First-principles data

## MgCd$_{6}$S$_{7}$ [R3m, rhombohedral], -0.75% equibiaxial strain in (0001)
DFT-HSE06 results
lattice constant a: 4.115 Å
lattice constant c: 71.31 Å
density: 4.397 g/cm³
mean distance to the nearest neighbour: 2.519 Å
shortest distance from Cd to its first shell of neighbours: 2.535 Å
longest distance from Cd to its first shell of neighbours: 2.549 Å

## C11b Hf$_{2}$Cu
BEEF-vdW results
lattice constant a: 3.186 Å
lattice constant c: 11.202 Å
observed: a = 3.17, c = 11.133 Å (MoSi2 type)

## HfPdSb [P-62m, hexagonal]
DFT-r2SCAN results
lattice constant a: 6.980 Å
lattice constant c: 4.146 Å
density: 11.58 g/cm³
mean distance to the nearest neighbour: 2.725 Å
shortest distance from Sb to its first shell of neighbours: 2.626 Å
longest distance from Sb to its first shell of neighbours: 2.955 Å

## Sc$_{4}$As$_{3}$Te [P6$_{3}$/mmc, hexagonal], Pb-for-As substitution (site 1 of 2), 1 out of 18
DFT-r2SCAN results
lattice constant a: 3.957 Å
lattice constant c: 25.86 Å
mean distance from the doped site to its 6 nearest neighbours: 2.868 Å
change in volume per atom: 1.214 %

## NbCo$_{2}$Ni [R-3m, rhombohedral]
DFT-PBEsol results
lattice constant a: 5.113 Å
lattice constant c: 18.52 Å
density: 9.600 g/cm³
mean distance to the nearest neighbour: 2.463 Å
shortest distance between two atoms: 2.419 Å

## Sn5STe4 [Imm2]
DFT-r2SCAN results
lattice constant a: 4.402 Å
lattice constant b: 31.32 Å
lattice constant c: 4.597 Å
density: 5.954 g/cm³
mean distance to the nearest neighbour: 2.961 Å
shortest distance from Sn to its first shell of neighbours: 2.748 Å

## Cu$_{2}$MnZrS$_{4}$ [Fmm2, orthorhombic], Ga-for-Mn substitution, 1 out of 4
DFT-PBEsol results
lattice constant a: 7.659 Å
lattice constant b: 7.679 Å
lattice constant c: 10.57 Å
mean distance from the doped site to its 4 nearest neighbours: 2.332 Å
change in volume per atom: 0.094 %

## 9R-BaRuO$_{3}$, Bi-for-Ru substitution (site 1 of 2), 1 out of 6
DFT-r2SCAN results
lattice constant a: 5.754 Å
lattice constant c: 23.00 Å
mean distance from the doped site to its 6 nearest neighbours: 2.307 Å
change in volume per atom: 6.790 %

## AsF$_{4}$ [P1, triclinic], P = 6 GPa
rVV10 results
lattice constant a: 4.533 Å
lattice constant b: 4.479 Å
lattice constant c: 6.283 Å
density: 4.303 g/cm³
mean distance to the nearest neighbour: 1.764 Å
shortest distance from As to its first shell of neighbours: 1.729 Å

## NbMoRuCo [F-43m, cubic]
DFT-PBEsol results
lattice constant a: 6.079 Å
density: 10.32 g/cm³
mean distance to the nearest neighbour: 2.632 Å
shortest distance from Mo to its first shell of neighbours: 2.632 Å
longest distance from Mo to its first shell of neighbours: 2.632 Å

## TiNb$_{2}$Mn$_{3}$ [P4/mmm, tetragonal]
DFT-r2SCAN results
lattice constant a: 3.029 Å
lattice constant c: 9.058 Å
density: 7.962 g/cm³
mean distance to the nearest neighbour: 2.614 Å
shortest distance from Mn to its first shell of neighbours: 2.607 Å
longest distance from Mn to its first shell of neighbours: 2.640 Å

## Al3NP2 [P-4m2], Si substituting for P (site 3 of 3), 1 in 16
DFT-r2SCAN results
lattice constant a: 3.615 Å
lattice constant c: 15.23 Å
mean distance from the doped site to its 4 nearest neighbours: 2.397 Å
change in volume per atom: 0.430 %

## chalcopyrite ZnSiP$_{2}$, +1.5% equibiaxial strain in (001)
DFT-r2SCAN results
lattice constant a: 5.454 Å
lattice constant c: 10.31 Å
density: 3.366 g/cm³
mean distance to the nearest neighbour: 2.291 Å
shortest distance from Zn to its first shell of neighbours: 2.380 Å
longest distance from Zn to its first shell of neighbours: 2.380 Å
observed: unstrained ZnSiP2 (I-42d): density = 3.39 g/cm³ (X-ray); unstrained ZnSiP2 (chalcopyrite, I-42d): a = 5.4, c = 10.441 Å (298 K)

## H4MnAs3NS6 [R3], +2.25% biaxial strain in the (0001) plane
DFT-HSE06 results
lattice constant a: 9.490 Å
lattice constant c: 11.22 Å
density: 2.791 g/cm³
mean distance to the nearest neighbour: 1.847 Å
shortest distance from As to its first shell of neighbours: 2.181 Å
longest distance from As to its first shell of neighbours: 2.324 Å
observed: unstrained H4MnAs3NS6 (R3): a = 9.187, c = 10.854 Å (93 K, diffraction)

## La$_{3}$NiIn$_{3}$Ge$_{2}$ [P-62m, hexagonal]
DFT-r2SCAN results
lattice constant a: 7.553 Å
lattice constant c: 4.441 Å
density: 7.305 g/cm³
mean distance to the nearest neighbour: 2.929 Å
shortest distance between two atoms: 2.831 Å

## Cd$_{2}$Zn$_{2}$SeTe$_{3}$ [P-4m2, tetragonal], Au-for-Cd substitution, 1 out of 8
DFT-r2SCAN results
lattice constant a: 4.348 Å
lattice constant c: 12.62 Å
mean distance from the doped site to its 4 nearest neighbours: 2.718 Å
change in volume per atom: -1.097 %